monoclinic CoO<sub>2</sub>F<sub>2</sub> in P2/c; r2SCAN+U+rVV10 (remark: without LO-TO splitting); highest-frequency Γ mode without LO–TO splitting: 1614 cm⁻¹
trigonal AlSiCN in P3m1; DFT (LDA); calculated band gap: 3.27 eV
monoclinic PaRbOCl<sub>4</sub> in C2/m; r2SCAN+rVV10 shifted to the HSE06 gap; static refractive index n(0): 1.80; optical dielectric constant: 3.24; 589 nm refractive index: 1.84; birefringence in the long-wavelength limit: 0.066; birefringence (λ = 589 nm): 0.078; Abbe number V<sub>d</sub>: 31
triclinic V<sub>5</sub>MnMgO<sub>12</sub> in P1; r2SCAN+U; site-resolved magnetic moment (Mn): 4.10 μB
monoclinic Fe<sub>3</sub>CdCs<sub>2</sub>F<sub>12</sub> in C2/m; r2SCAN+U; magnetic moment: 0.22 μB/atom
trigonal FeNiAgF<sub>6</sub> in P-31c; r2SCAN+U; C11: 113 GPa; C12: 66.7 GPa; C13: 41.7 GPa; C33: 48.4 GPa; C44: 15.3 GPa; C15: 5.5 GPa
monoclinic TiMg<sub>3</sub>BaN<sub>4</sub> in Cm, antisite titanium on the magnesium sublattice, site at 0.65 0 0.83, multiplicity 2, Wyckoff letter a; r2SCAN with HSE06 band edges; (+/2+) thermodynamic transition level above the valence band edge: 2.44 eV; (+/2+) thermodynamic transition level below the conduction band edge: 0.89 eV
rhombohedral Y<sub>8</sub>GeAs<sub>3</sub>Se<sub>4</sub> in R-3m; DFT-r2SCAN; K<sub>0</sub>: 79 GPa
tetragonal Ti<sub>2</sub>Sm<sub>2</sub>O<sub>5</sub>S<sub>2</sub> in I4/mmm; r2SCAN shifted to the HSE06 gap (remark: 4f levels left out); calculated absorption onset relative to the band gap: 0.83 eV; absorption threshold for vertical transitions at α = 10 μm⁻¹: 3.71 eV; coefficient of direct absorption for 589 nm light: 0.024 per μm; ideal solar cell efficiency η (thickness L = 0.5 μm, direct absorption): 5.4 %
orthorhombic InMoO<sub>4</sub> in Cmmm; DFT-r2SCAN; magnetic moment: 0.17 μB/atom
tetragonal AlPdNi in P4/mbm, periodic 1/1 multilayer; DFT-PBEsol; volume: 13.3 Å3/atom
cubic holmium dodecaboride (HoB<sub>12</sub>) in Fm-3m; DFT-r2SCAN; superconducting Tc at mu* = 0.10 in the absence of 4f moments: 0.13 K; superconducting Tc at mu* = 0.16 in the absence of 4f moments: 0.00 K
tetragonal Rh<sub>5</sub>CoMg<sub>2</sub>B<sub>2</sub> in P4/mbm, isolated Ge solute atom; DFT-r2SCAN (remark: it replaces Co; with a chemical potential of -0.5 eV for the replaced atom); solution enthalpy referenced to the pure solute element: -2.49 eV
orthorhombic SnHgAg<sub>2</sub>S<sub>2</sub>Se<sub>2</sub> in Fmm2, (001) plane strained biaxially by -2.4%; PET-OMAD-S (machine-learned potential); minimum optical phonon frequency ω<sub>min</sub> at the Γ point (imaginary modes negative): 19.44 cm⁻¹
trigonal Zn<sub>5</sub>CdTe<sub>6</sub> in P3m1; DFT-r2SCAN; volume: 29.6 Å3/atom
NaCeTeSe in R3m; r2SCAN+rVV10; electron band mass: 18.00 m0
tetragonal ZnBaSi<sub>3</sub> in I-4m2; DFT-r2SCAN; calculated band gap: 0.00 eV
magnesium monoxide (MgO); optPBE-vdW; calculated band gap: 4.73 eV [lab value: band gap = 7.8 eV]
rhombohedral AuFeF<sub>6</sub> in R-3; r2SCAN+U (remark: without LO-TO splitting); highest-frequency Γ mode without LO–TO splitting: 550 cm⁻¹
ZnPt2O6 in P-31m; DFT-r2SCAN; real part of the dielectric constant at a wavelength of 633 nm: 4.5; Im(ε) at 633 nm: 2.4
orthorhombic Bi<sub>2</sub>Al<sub>2</sub>Sc<sub>5</sub> in Cmce; DFT-r2SCAN; avg. Bader vol. (Sc): 13.3 Å³; avg. Bader vol. (Al): 31.9 Å³; avg. Bader vol. (Bi): 41.2 Å³
Sr3MgPtO6 in R-3c, O vacancy; r2SCAN with HSE06 band edges (remark: further charges may be stable); (+/2+) thermodynamic transition level above the valence band edge: 0.41 eV; (+/2+) thermodynamic transition level below the conduction band edge: 4.08 eV; (0/+) thermodynamic transition level above the valence band edge: 1.43 eV; (0/+) thermodynamic transition level below the conduction band edge: 3.06 eV
Cd4AsPBr2 in I-42m; DFT-HSE06; calculated E<sub>g</sub>^dir: 1.69 eV; calculated fundamental gap including spin–orbit effects: 1.57 eV
orthorhombic K<sub>2</sub>Fe<sub>2</sub>S<sub>3</sub>O<sub>12</sub> in P2<sub>1</sub>2<sub>1</sub>2<sub>1</sub>; r2SCAN+U; hydrostatic pressure coefficient of the energy gap: -102 meV/GPa; calculated ∂E<sub>g</sub>/∂(ln V): 5.14 eV; calculated slope of the minimum direct gap vs. ln(V/V<sub>0</sub>): 5.17 eV; slope of ln(magnetic moment) vs. ln(volume): 0.02; bulk modulus under hydrostatic loading: 50.4 GPa
monoclinic V<sub>3</sub>CaO<sub>8</sub> in P2<sub>1</sub>/m; r2SCAN+U; formation energy per atom: -2.58 eV per atom
BaPdSb2 in Cmcm, (001) surface, ending in BaPdSb2 over BaPdSb2; r2SCAN+rVV10; vacuum work function: 3.70 eV
monoclinic VLaOSe<sub>2</sub> in C2/m; DFT-HSE06; m<sub>e</sub>* (lightest direction): 1.5 m0; electron effective mass along the heaviest direction: 39 m0; electron density-of-states effective mass: 4.3 m0; effective DOS N<sub>c</sub> (T = 300 K): 2.2e+20 cm⁻³; m<sub>h</sub>*: 0.37 m0; smallest eigenvalue of the hole effective mass tensor: 0.23 m0
PuAl4 in Imma; DFT-r2SCAN; minimum Al–Al interatomic distance: 2.61 Å; first-neighbor distance r(Pu–Al): 3.04 Å
triclinic NaCaMn<sub>3</sub>Si<sub>5</sub>O<sub>15</sub>H in P-1; r2SCAN+U; C45: -1.9 GPa; C46: -3.0 GPa; C56: 3.0 GPa
triclinic Al<sub>3</sub>Ga<sub>4</sub>Ag<sub>2</sub> in P-1; DFT-r2SCAN; volume: 17.5 Å3/atom
trigonal UGaKBr<sub>6</sub> in P-31c; r2SCAN+U; volume: 38.7 Å3/atom
rhombohedral Rh<sub>3</sub>NiMg<sub>4</sub> in R-3m; DFT-r2SCAN; ω<sub>p</sub>: 5.90 eV; rms band velocity at the Fermi level: 6.55 ×10⁵ m/s; ρ·λ: 9.65 ×10⁻¹⁶ Ω m²